{"formula": "MgSn₃O₄", "sg": "Amm2", "xc": "r2SCAN+rVV10", "energy of formation [eV/atom]": -1.69}
{"formula": "La₂Si₂I", "sg": "Imma", "xc": "r2SCAN+rVV10", "field gradient Vzz (I) [×10²¹ V/m²]": -18.5, "field gradient's asymmetry (I)": 0.24, "quadrupole coupling size (I) [MHz]": 308, "highest NQR line (I) [MHz]": 91.5}
{"formula": "Ba₂AgOsO₆", "sg": "I4/m", "xc": "DFT-HSE06", "computed band gap [eV]": 1.22}
{"formula": "B4C", "sg": "Cm", "case": "on the r2SCAN structure", "experimental value": "B4C (rhombohedral, R-3m): band gap = 2.1 eV (298 K, listed as direct)", "xc": "an optimally tuned hybrid", "computed least direct gap [eV]": 4.44}
{"formula": "Sc6P5Cl", "sg": "C2/m", "xc": "DFT-r2SCAN", "permittivity at 633 nm (ε1)": 9.2, "permittivity at 633 nm (ε2)": 7.4}
{"formula": "Ti₃MnFe₂N", "sg": "Fd-3m", "xc": "DFT-r2SCAN", "density [g/cm³]": 6.26, "energy above competing phases [meV/atom]": 37, "cohesive energy [eV/atom]": 5.17, "states at Fermi level [per eV per atom]": 0.55}
{"formula": "AgAu5", "sg": "Amm2", "xc": "DFT-r2SCAN", "permittivity at 633 nm (ε1)": -11, "permittivity at 633 nm (ε2)": 3.1}
{"formula": "Np2H4S", "sg": "R-3m", "xc": "DFT-r2SCAN", "hole mass (in the ab plane) [m_e]": 11}
{"formula": "Na₂AlGaS₄", "sg": "I-4", "xc": "DFT-PBEsol", "lowest optical phonon at the zone centre (negative if imaginary) [cm⁻¹]": 90.70, "mean electronic relative permittivity": 4.451, "long-wavelength refractive index (mean over directions)": 2.110, "birefringence (extraordinary less ordinary index)": -0.001}
{"formula": "Ba₃Ga₂SnGe", "sg": "Imm2", "xc": "DFT-r2SCAN", "elastic constant (C44) [GPa]": 19.6, "elastic constant (C55) [GPa]": 16.2, "elastic constant (C66) [GPa]": 32.7}
{"formula": "magnesium sulfide (MgS)", "sg": "P6₃mc", "xc": "DFT-r2SCAN", "electron mass (in the ab plane) [m_e]": 0.29, "electron mass (along c) [m_e]": 0.28}
{"formula": "Cu3As2O8", "sg": "P-1", "case": "-2.25% uniaxial strain along [100]", "experimental value": "unstrained Cu3As2O8 (P21/c): volume = 11.89 Å³/atom (diffraction)", "xc": "PET-OMat-S (machine-learned potential)", "remark": "not the ground state", "volume [Å³/atom]": 12.7}
{"formula": "Ni₇GeSb₂", "sg": "I4/mmm", "xc": "DFT-r2SCAN", "energy of formation [eV/atom]": -0.12}
{"formula": "Ni₂PtSi₆", "sg": "C2/c", "case": "(22-1) facet, spin-paired calculation", "xc": "DFT-r2SCAN", "surface energy [J/m2]": 1.06}
{"formula": "AsP3", "sg": "Pm", "xc": "r2SCAN+rVV10", "exfoliation energy [meV/Å²]": 11.1, "exfoliation energy [meV/atom]": 60, "exfoliation energy without relaxing the layer [meV/Å²]": 28.8, "layer step in vacuum level [eV]": 0.27}
{"formula": "NaLa₂SbO₆", "sg": "R-3", "xc": "DFT-r2SCAN", "energy above hull [meV/atom]": 30, "cohesive energy [eV/atom]": 5.64, "density [g/cm³]": 6.26, "formation energy with spin-orbit coupling [eV/atom]": -2.787}
{"formula": "VCoGe", "sg": "Pnma", "xc": "DFT-r2SCAN", "quadrupole coupling size (Co) [MHz]": 11.4, "highest NQR line (Co) [MHz]": 2.19, "field gradient Vzz (Ge) [×10²¹ V/m²]": 3.70, "field gradient's asymmetry (Ge)": 0.98, "quadrupole coupling size (Ge) [MHz]": 17.6, "highest NQR line (Ge) [MHz]": 2.69}
{"formula": "Fm-3m Pt(111) on P42/mcm AgTaF6(102)", "xc": "r2SCAN+rVV10 with HSE06 band edges", "remark": "this method failed a lab check: a barrier's change between two metals on one substrate", "electron barrier [eV]": 3.90, "hole barrier [eV]": 1.30}
{"formula": "Y₂Pd₃Ga₅", "sg": "Ibam", "xc": "DFT-r2SCAN", "interband ε2 (3 eV)": 12, "interband ε2 (5 eV)": 7.6}
{"formula": "MoNiIr2", "sg": "Pmmn", "xc": "DFT-r2SCAN", "shear modulus [GPa]": 137, "Young's modulus [GPa]": 360, "Poisson ratio": 0.31, "density [g/cm³]": 16.5, "hydrostatic bulk modulus [GPa]": 323, "universal anisotropy index": 0.15}
{"formula": "Ba3Sc2O6", "sg": "I4/mmm", "xc": "PET-MAD-S 1.6 (machine-learned potential)", "elastic constant C44 [GPa]": 45.56, "Poisson's ratio (Hill average)": 0.283, "longitudinal speed of sound in a polycrystal [km/s]": 5.492, "transverse speed of sound in a polycrystal [km/s]": 3.019, "elastic Debye temperature [K]": 391.5}
{"formula": "Pt₇Ni", "sg": "Fm-3m", "case": "(001) plane strained biaxially by +2%, remaining dimensions unchanged", "xc": "DFT (LDA)", "density of states within about 0.2 eV of the Fermi level [states/eV per atom]": 1.854, "spin polarisation near the Fermi level [%]": -24.56, "largest spin moment on one atom [μB]": 0.869}
{"formula": "ordered Sn₀.₇₅Ge₀.₂₅Se", "sg": "Pm", "case": "substitutional I on the Se site, at (0.4, 0, 0.25), Wyckoff 1a", "xc": "DFT-HSE06", "transition level above valence band (+1/0) [eV]": 0.95, "transition level below conduction band (+1/0) [eV]": 0.00}
{"formula": "BiInTe", "sg": "P21/m", "case": "(100) surface", "xc": "r2SCAN+rVV10", "surface energy [J/m2]": 0.21}